First-principles data

| crystal | space group | system | experiment | theory | volume [Å³/atom] |
|---|---|---|---|---|---|
| triclinic CuAl₂Si₄O₁₂ | P1̄, triclinic | - | - | r2SCAN+U+rVV10 | 11.1 |
| triclinic C₁₈H₁₀F₃NO₆S₄ | P1̄, triclinic | pressurized to 3 GPa | C18H10F3NO6S4 (P-1) at ambient pressure: volume = 11.74 Å³/atom (300 K, diffraction) | PET-OMat-S+D3(BJ) (machine-learned potential) | 10.1 |
| Ca3PdIn3Sn2 | P-62m | - | - | r2SCAN | 25.3 |
| Sr5Ag2O8 | Immm | - | - | r2SCAN | 16.2 |
| Pb3Hg3SeTe5 | Cm | - | - | MACE-MPA-0 (machine-learned potential) | 37.6 |
| IrVO5 | C2/c | - | - | r2SCANh | 13.0 |
| orthorhombic SeO | Ama2, orthorhombic | - | - | rev-vdW-DF2 | 17.4 |
| cubic Ag₄PbBi | F4̄3m, cubic | - | - | LDA | 20.4 |
| monoclinic Bi₂O₃ | C2, monoclinic | - | Bi2O3 (P-421c): volume = 16.88 Å³/atom (diffraction) | HSE06 | 18.9 |
| cubic Sr₃InO | Pm3̄m, cubic | - | - | r2SCAN+rVV10 | 27.8 |
| monoclinic C₁₀H₂Cl₂O₂S₂ | P2₁/c, monoclinic | - | volume = 14.55 Å³/atom (100 K, diffraction) | rVV10 | 13.8 |
| rhombohedral Sr₂Ga₆O₉S₂ | R32, rhombohedral | - | - | r2SCANh | 14.4 |